First-principles data

When KS3ScZn (Cmcm, no. 63) is calculated with HSE, the theoretical band gap Eg is 3.17 eV.
When trirutile-type Al2O6Te is calculated with G0W0 with spin-orbit coupling, the theoretical band gap Eg is 5.31 eV.
We ran optB86b-vdW on CuRh8 (I4/mmm, no. 139) and found that its theoretical band gap Eg is 0.00 eV.
We ran HSE on PPtSc (P21/m, no. 11) and found that its theoretical band gap Eg is 0.00 eV.
When AgAuN4Te2 (P-1) (+1.5% uniaxial strain along [010]) is calculated with HISS, the theoretical band gap Eg is 0.71 eV.
When Ti2ReB2 (P4/mbm) is calculated with r²SCAN, the theoretical band gap Eg is 0.00 eV.
When Br6K2U (P-31m, no. 162) is calculated with HSE, the theoretical band gap Eg is 3.10 eV.
When GeMoSiTi (Pmm2, no. 25) is calculated with HSE, the theoretical band gap Eg is 0.00 eV.
We ran r²SCAN+rVV10 on Cu2S2SeSn (Cmc21, no. 36) and found that its theoretical band gap Eg is 0.00 eV.
We ran HSE on BInN2 (P-4m2, no. 115) and found that its theoretical band gap Eg is 2.00 eV.
When CrFLaO4 (C2/m, no. 12) is calculated with HSE, the theoretical band gap Eg is 3.94 eV.
We ran HSE on HO3RbS (P-1, no. 2) and found that its theoretical band gap Eg is 6.41 eV.
When BiO6SnY (P321, no. 150) is calculated with r²SCAN+rVV10, the theoretical band gap Eg is 1.17 eV.
We ran r²SCAN on Al16Pt7Zr6 (Fm-3m, no. 225) and found that its theoretical band gap Eg is 0.00 eV.
When C2PdRb2 (P-3m1, no. 164) is calculated with HSE, the theoretical band gap Eg is 2.42 eV. Experiment gives it an optical gap of 2.77 eV (at the absorption edge's inflection point, at an unstated temperature, by diffuse reflectance, on a powder).
When CGaTiV (P-3m1, no. 164) is calculated with r²SCAN, the theoretical band gap Eg is 0.00 eV.